## CoHfS3 (space group No. 11)
HSE06+D3 results
calculated minimum direct band gap: 1.62 eV
volumetric mass density: 5.84 g/cm3

## hexagonal BaAl2O4 (space group P63)
hybrid DFT (HSE06) results
calculated minimum direct band gap: 5.85 eV
calculated band gap in the presence of spin-orbit coupling: 5.80 eV
experimental value: optical gap 6.5 eV (roughly, at 10 K, by ultraviolet excitation spectroscopy, on a powder)

## CuGaOS (space group No. 14)
hybrid DFT (HSE06) results
calculated minimum direct band gap: 1.34 eV
calculated band gap in the presence of spin-orbit coupling: 1.33 eV

## As2CaK2O7 (space group No. 14)
hybrid DFT (HSE06) results
calculated minimum direct band gap: 5.76 eV
calculated band gap in the presence of spin-orbit coupling: 5.77 eV

## BF3S2 (space group No. 15)
hybrid DFT (HSE06) results
calculated minimum direct band gap: 3.37 eV
calculated band gap in the presence of spin-orbit coupling: 3.37 eV

## AgF6Na2Tl (space group No. 146)
hybrid DFT (HSE06) results
calculated minimum direct band gap: 2.72 eV
calculated band gap in the presence of spin-orbit coupling: 2.62 eV
calculated SOC-corrected minimum direct gap: 2.62 eV

## P7Sn (space group No. 14)
hybrid DFT (HSE06) results
calculated minimum direct band gap: 1.39 eV
calculated band gap in the presence of spin-orbit coupling: 1.02 eV
calculated SOC-corrected minimum direct gap: 1.38 eV

## BiIn2MnS6 (space group No. 11)
hybrid DFT (HSE06) results
calculated minimum direct band gap: 1.31 eV
calculated band gap in the presence of spin-orbit coupling: 1.25 eV

## MgO3Ti (space group No. 14)
hybrid DFT (HSE06) results
calculated minimum direct band gap: 4.54 eV
experimental value: MgO3Ti (R-3): band gap 3.7 eV (298 K)

## HgP (space group R-3m)
hybrid DFT (HSE06) results
calculated minimum direct band gap: 0.87 eV

## InSnS3 (space group P-31m)
hybrid DFT (HSE06) results
calculated minimum direct band gap: 1.85 eV
calculated band gap in the presence of spin-orbit coupling: 1.01 eV
calculated SOC-corrected minimum direct gap: 1.83 eV

## Ag2S2Se2SiZn (space group No. 5)
hybrid DFT (HSE06) results
calculated minimum direct band gap: 1.95 eV
volumetric mass density: 4.87 g/cm3
ΔE vs. competing phases: 51 meV per atom